Computed values

Within PET-OMat-S (machine-learned potential), Rh₄AuCd₃ intermetallic in P4/mmm is found to have a lowest optical phonon at the zone centre (negative if imaginary) of 12.17 cm⁻¹. Mn₂GaCrO₆ (manganese gallium chromium oxide) in P1 was studied in r2SCAN+U, where its energy above hull equals 60 meV/atom and its density equals 5.45 g/cm³. N-type carriers in Sr₂AuSb (strontium gold antimonide) in Fm-3m was studied in r2SCAN with spin–orbit coupling (remark: The undoped crystal's own electrons and holes change the coefficient by 10 μV/K or more up to 10¹⁸ per cm³ at 600 K and up to 10¹⁹ at 900 K, and the second set's often at heavier doping and lower temperature too. Those values hang on the gap, and on giving electrons and holes the same relaxation time. r2SCAN usually makes a gap too narrow. HSE06 gives these bands a gap of 0.70 eV), where its Seebeck coefficient at 600 K (doping 1e+18 per cm³) equals -626 μV/K, its Seebeck coefficient at 600 K (doping 1e+19 per cm³) equals -454 μV/K, its Seebeck coefficient at 600 K (doping 1e+20 per cm³) equals -274 μV/K and its Seebeck coefficient at 600 K (doping 1e+21 per cm³) equals -128 μV/K. Within DFT (r2SCAN), KSH in P21/m is found to have a quadrupole coupling size (H) of 0.158 MHz, a highest NQR line (H) of 0.118 MHz, a field gradient Vzz (S) of 19.5 ×10²¹ V/m², a field gradient's asymmetry (S) of 0.00, a quadrupole coupling size (S) of 32.7 MHz and a highest NQR line (S) of 16.3 MHz. Within r2SCAN with HSE06 band edges, interstitial H in Zn₂Sn₂AsP₃ in C2 (at the allowed chemical potentials that minimize its formation energy) is found to have a formation energy with Fermi level in mid gap of 1.54 eV. Zn₂Ge₂PAs₃ in Amm2 was studied in hybrid DFT (HSE06), where its density of states within about 0.4 eV of the Fermi level equals 0.073 states/eV per atom. Rb₄ThO₄ (rubidium thorium oxide) in C2/m (at a temperature of 300 K) was studied in DFT (r2SCAN), where its frequency below which heat is carried (50%) equals 36 cm-1 and its frequency below which heat is carried (90%) equals 149 cm-1. Within DFT (r2SCAN), In₃GaP₄ (indium gallium phosphide) in P-43m is found to have a lowest optical phonon at the zone centre (negative if imaginary) of 70.56 cm⁻¹, a mean lattice thermal conductivity at 300 K of 52.26 W/(m K) and a mean lattice thermal conductivity at 300 K with a single isotope of each element of 53.25 W/(m K). Ge₃C in R-3m was studied in BEEF-vdW, where its volume equals 18.2 Å³/atom. GeSi2 in I-4m2 was studied in DFT-PBEsol, where its elastic Debye temperature equals 496.8 K. Within hybrid DFT (HSE06), the (100) surface plane of RbSr₂BiO₅ (rubidium strontium bismuth oxide) in Immm (t_film = 8.5 Å) is found to have a surface ionization energy of 5.12 eV. Within PBE+D3, rock-salt muriate of potash is found to have a lattice constant a of 6.264 Å. In the lab, it shows a = 6.293 Å (diffraction calibration standard). Y₆AlTe₃Se₂ in C2/m was studied in r2SCAN+rVV10, where its formation energy equals -1.54 eV/atom. Within DFT (r2SCAN), Ta₃Nb₂Au intermetallic in P4/mmm is found to have a formation energy of -0.03 eV/atom. Within r2SCAN+rVV10, Mg3Hg2Se5 in I-4m2 is found to have a distance to the next valence band of 0.00 eV. Mg6CuAg in I4/mmm was studied in DFT (r2SCAN) (remark: metallic, and in good metals electrons carry most of the heat), where its bulk over shear modulus equals 1.92, its longitudinal sound speed equals 4.96 km/s, its transverse sound speed equals 2.75 km/s, its mean sound speed equals 3.06 km/s, its Debye temperature equals 339 K and its minimum lattice thermal conductivity equals 0.80 W/(m K). Within r2SCAN+U, CaTiO3 in R-3 is found to have a volume of 12.1 Å³/atom. In experiments on CaTiO3 (Pnma), the volume is 11.17 Å³/atom (diffraction). zirconium(II) bromide in P-1 was studied in r2SCAN+rVV10 and HSE06, where its highest polar longitudinal frequency equals 248 cm-1. Within hybrid DFT (HSE06), gamma-molybdenum monocarbide (+1% equibiaxial strain in (0001)) (remark: without LO-TO splitting) is found to have a highest zone-center phonon of 612 cm-1. Within DFT (r2SCAN), Sr₂CoScAsO₃ in P4/nmm is found to have a mean spins with what they induce (Co) of 0.61 μB. Within DFT (r2SCAN), Sc4NiPdCu2 in R-3m is found to have a mean Bader charge (Sc) of 1.52 e, a mean Bader charge (Ni) of -1.70 e, a mean Bader charge (Pd) of -1.81 e and a mean Bader charge (Cu) of -1.28 e. MgCdGe₂AsP₃ in P1 was studied in r2SCAN+rVV10, where its density equals 4.12 g/cm³, its energy above competing phases equals 9 meV/atom and its cohesive energy equals 3.39 eV/atom. Al₇N₂P₄As in R3m was studied in r2SCAN+D3(BJ)-ATM, where its formation energy equals -0.66 eV/atom. Within DFT-PBEsol, ZrTe in P-6m2 (-1.2% uniaxial strain along [11-20]) is found to have a volume of 23.2 Å³/atom. Experimentally, unstrained ZrTe (P-6m2) has a volume of 23.68 Å³/atom (diffraction).